DFT results

Q: What does r2SCAN meta-GGA give for a random alloy of Gd0.25Er0.75PdSi (#59)?
A: The atomic volume is 18.4 Å³ per atom.

Task: estimate the r2SCAN meta-GGA result for In4Sb3P (P-43m).
Answer: atomic volume 32.7 Å³ per atom

Q: What does HSE06 hybrid DFT give for LiScSn2O6 (#146) (-2.4% uniaxial strain along [0001])?
A: The atomic volume is 11.3 Å³ per atom.

Task: estimate the rev-vdW-DF2 result for C2F6Se (P21/m) (at 3 GPa).
Answer: atomic volume 12.4 Å³ per atom

Task: estimate the r2SCAN+rVV10 result for CrSCl (#59) (+1% biaxial strain in the (001) plane).
Answer: atomic volume 20.0 Å³ per atom

Q: What does DFT (PBEsol) give for Fe4PtNi (#65)?
A: The atomic volume is 11.9 Å³ per atom.

Q: What does r2SCAN meta-GGA give for Ti2Ni4ZnAl (#164) (-2.4% uniaxial strain along [1-100])?
A: The atomic volume is 12.9 Å³ per atom.

Q: What does r2SCAN meta-GGA give for Y4Zr3O12 (P-1)?
A: The atomic volume is 13.3 Å³ per atom.

Task: estimate the MACE-MPA-0 (machine-learned potential) result for GeSi7 (#25) (+3% uniaxial strain along [001]).
Answer: atomic volume 21.0 Å³ per atom

When Tl2O3 (Ia-3) is measured, the volume is 14.62 Å³/atom (diffraction).
Q: What does revTPSS give for Tl2O3 (Ia-3)?
A: The atomic volume is 15.1 Å³ per atom.

Measurements on U2RuGa8 (P4/mmm) find a volume of 18.53 Å³/atom (diffraction).
Q: What does r2SCAN meta-GGA give for U2RuGa8 (P4/mmm)?
A: The atomic volume is 18.6 Å³ per atom.

Measurements on Rb2PdHg2Cl8 (C2/m) find a volume of 27.85 Å³/atom (diffraction).
Task: estimate the mBEEF result for Rb2PdHg2Cl8 (#12).
Answer: atomic volume 30.6 Å³ per atom

Task: estimate the r2SCAN meta-GGA result for Sc2MgPd4In (#123).
Answer: atomic volume 17.1 Å³ per atom

Task: estimate the MACE-MPA-0 (machine-learned potential) result for Ga2AlBP4 (#38) (-4.5% uniaxial strain along [010]).
Answer: atomic volume 18.1 Å³ per atom

When Sr3(PO4)2 (R-3m) is measured, the volume is 12.76 Å³/atom (diffraction).
Task: estimate the B3LYP result for alpha-Sr3(PO4)2.
Answer: atomic volume 13.2 Å³ per atom

Q: What does PET-OMat-S (machine-learned potential) give for Pd2Au3CuIn3 (#189) (at 5 GPa)?
A: The atomic volume is 17.3 Å³ per atom.